formula, symmetry, system, experimental value, theory, remark, result
Pd4Te(110), "Fdd2, #43", -, -, r2SCAN, -, surface energy 0.99 J/m²
Ga3AlP2Sb2, Pmm2, -, -, r2SCAN, -, volume 24.4 Å³ per atom
FeVO4, P-1, -, FeVO4 (phase not stated): density 3.65 g/cm³ (crystalline phase); FeVO4 (P2/c): bulk modulus 174 GPa (high-pressure powder XRD), r2SCAN+U+rVV10, -, shear modulus 49.9 GPa; Young's modulus 127 GPa; Poisson ratio 0.27; density 4.06 g/cm³; hydrostatic bulk modulus 86.2 GPa; universal anisotropy index 0.62
monoclinic EuPO4, -, -, -, vdW-DF3-opt2, -, magnetic moment 1.00 μB per atom
BaMnSnS4, "Fdd2, #43", -, band gap 1.9 eV (orthorhombic), HSE06, -, calculated band gap 3.17 eV
CsLiBaP2O7, P21/c, "(001) surface, ending in Cs over O, from the bulk band edges", -, r2SCAN, -, surface electron affinity -0.14 eV
Li2Nb2Se3S(11-20), "P3m1, #156", 8.6-Å-thick slab, -, vdW-DF3-opt2, -, surface electron affinity 4.47 eV
Ba2Au3Ga, "Fmmm, #69", -, -, r2SCAN, -, resistivity times mean free path along worst axis 29.4 ×10⁻¹⁶ Ω m²
Y4FeSn, "P-1, #2", -, -, r2SCAN, -, mean Bader charge (Y) 1.16 e; mean Bader charge (Fe) -2.28 e; mean Bader charge (Sn) -2.34 e
In3Al4As7, "R3m, #160", -, -, r2SCAN, -, lowest optical phonon at the zone centre (negative if imaginary) 31.37 cm⁻¹
SrCaPtGa, Amm2, -, -, r2SCAN, -, unscreened plasma energy of free electrons 4.08 eV; least unscreened plasma energy over polarisations 2.42 eV; lowest plasmon 7.42 eV; plasmonic quality −ε1/ε2 at 633 nm 0.57; sunlight absorbed by an opaque piece 43 %; daylight through a 10 nm film 45 %
tungstenite (WS2), "P63/mmc, #194", N-vacancy pair (NS–VW), -, HSE06, -, binding energy (positive if they attract) (N_S(0) + v_W(0) → N_S–v_W(0)) -0.02 eV; binding energy (positive if they attract) (N_S(-1) + v_W(0) → N_S–v_W(-1)) 0.01 eV; binding energy (positive if they attract) (N_S(-1) + v_W(-1) → N_S–v_W(-2)) -0.53 eV
Mg(OH)2(0001) [P-3m1] on top of Ir(111) [Fm-3m], -, -, -, r2SCAN+rVV10, this method missed its lab check, static permittivity of the film's bulk crystal along the normal 4.10; electronic permittivity of the film's bulk crystal along the normal 2.56
Er2Zr2O7, "C2/m, #12", -, -, PBEsol, -, mean distance from the Er site to its 6 nearest neighbours 2.263 Å
LiAlB14, "Imma, #74", -, -, r2SCAN, -, bulk over shear modulus 1.00; longitudinal sound speed 13.6 km/s; transverse sound speed 8.91 km/s; mean sound speed 9.76 km/s; Debye temperature 1476 K; minimum lattice thermal conductivity 4.5 W/(m K)
BaEr2CuO5, "Pnma, #62", -, volume 13.40 Å³/atom (diffraction), RPBE, -, volume 14.2 Å³ per atom